Simulation summary

Sc₂Ni₉Al (space group P4/mmm)
functional: r2SCAN
CIELAB lightness L*: 83
a* (CIELAB colour): 0.00
b* (CIELAB color): 4
colour coordinate C* (CIELAB): 4

C₄H₂₀B₆N₂O₁₄ (space group P-1)
functional: r2SCAN+rVV10
effective electron mass at 4° to the [110] direction: 0.53 mₑ
effective electron mass at 11° to the [1−10] direction: 0.69 mₑ
effective electron mass at 10° to the c direction: 1.2 mₑ

KNa₂TaO₄ (space group I-42m)
functional: r2SCAN
E_above_hull: 39 meV atom⁻¹
cohesive energy Ec: 5.25 eV per atom
crystallographic density Dx: 4.28 g cm⁻³
formation energy with SOC: -2.460 eV per atom

half-Heusler TaIrGe, +2% biaxial strain in the (110) plane
functional: PBEsol+SOC
calculated bandgap energy: 0.71 eV
measured: unstrained TaIrGe (cubic half-Heusler (LiAlSi-type), F-43m): band gap 1.64 eV (ceramic, 300 K, UV-vis diffuse reflectance)

ZnWN2 (space group P63/mmc)
functional: r2SCAN
effective LO phonon energy ħω_LO: 31 meV

MgZn₂Te₃ (space group Cc), Mg antisite on the Zn site, site 4a at 0.0 0.25 0.5, in the growth that favours it most
functional: r2SCAN+rVV10 with HSE06 band edges
defect formation energy at the valence band maximum (q = 0): 0.05 eV

Hf₂Zr (space group Cmcm)
functional: r2SCAN
volume per atom: 22.7 Å³/atom

Ca₂Co₂As₂N (space group C2/m)
functional: r2SCAN
occupation n_3d per Co atom: 7.7
centroid of the occupied Co 3d PDOS (EF = 0): -2.78 eV
occupation n_4s per As atom: 1.7
centroid of the occupied As 4s PDOS (EF = 0): -11.62 eV
occupation n_4p per As atom: 4.2
centroid of the occupied As 4p PDOS (EF = 0): -3.58 eV

Eu2FeH6 (space group Fm-3m), +1% biaxial strain in the (001) plane, other dimensions held
functional: MACE-MPA-0 (machine-learned potential)
lowest Γ-point phonon frequency excluding acoustic modes (imaginary reported as negative): 111.6 cm-1

ScTi2GaC (space group P4/mmm)
functional: r2SCAN
stiffness matrix element C11: 329 GPa
stiffness matrix element C12: 70.7 GPa
stiffness matrix element C13: 43.0 GPa
stiffness matrix element C33: 304 GPa
stiffness matrix element C44: 87.3 GPa
stiffness matrix element C66: 99.5 GPa

NiIr₅ (space group Cmmm), +2% biaxial strain in the (001) plane
functional: MS2
density of electronic states g(E) within roughly 0.2 eV on either side of the Fermi level: 1.246 states/eV per atom

LaMg2Ge (space group P4/mmm)
functional: r2SCAN
Bader partial charge averaged over La sites: 1.04 e
Bader partial charge averaged over Mg sites: 0.51 e
Bader partial charge averaged over Ge sites: -2.07 e